Calculated properties

We ran DFT-HSE06 on GeNBr in Pca21 and found that its computed least direct gap is 3.99 eV, its density is 4.05 g/cm³ and its energy above competing phases is 2 meV/atom.

We ran r²SCAN+rVV10 on the yttrium silver cadmium telluride YAgCd2Te4 in P3m1, no. 156 and found that its computed least direct gap is 1.46 eV.

We ran DFT-HSE06 on CuPt-ordered In0.5Ga0.5As and found that its computed least direct gap is 0.41 eV, its density is 5.40 g/cm³ and its energy above competing phases is 31 meV/atom. In the lab, In0.5Ga0.5As (alloy, F-43m) shows a band gap of 0.75 eV.

When the potassium magnesium scandium sulfide K2MgSc2S5 in R3m, no. 160 is calculated with DFT-HSE06, the computed least direct gap is 3.14 eV.

We ran r²SCANh on the manganese oxide MnO2 in I41/amd, no. 141 and found that its computed least direct gap is 2.03 eV and its density is 4.81 g/cm³. In the lab, MnO2 (P42/mnm) shows a band gap of 0.26 eV (powder). In the lab, MnO2 (phase not stated) shows a density of 5026 kg/m³ (298 K).

We ran DFT-HSE06 on AuSiP in R3m, no. 160 and found that its computed least direct gap is 1.61 eV.

When RbICl in I4/mmm, no. 139 is calculated with DFT-PBE, the computed least direct gap is 2.53 eV.

We ran DFT-PBE on BaNaPO4 in P3m1, no. 156 and found that its computed least direct gap is 4.63 eV.

When Ba2Sn in Pnma is calculated with DFT-HSE06, the computed least direct gap is 0.38 eV.

When ordered Na2W0.5Mo1.5O7 in P1, no. 1 is calculated with r²SCAN+rVV10, the computed least direct gap is 2.73 eV.

We ran DFT-r2SCAN on V2PO4F in Cc, no. 9 and found that its computed least direct gap is 1.16 eV.

We ran r²SCAN+rVV10 on KMg4As3 in R-3m and found that its computed least direct gap is 1.35 eV.